{"compound": "rutile VO2", "space_group": "P42/mnm", "method": "r2SCAN+U", "bulk modulus [GPa]": 230, "experiment": "VO2 (monoclinic M1, P21/c): bulk modulus 194 GPa (single crystal, 300 K, single-crystal XRD equation of state)"}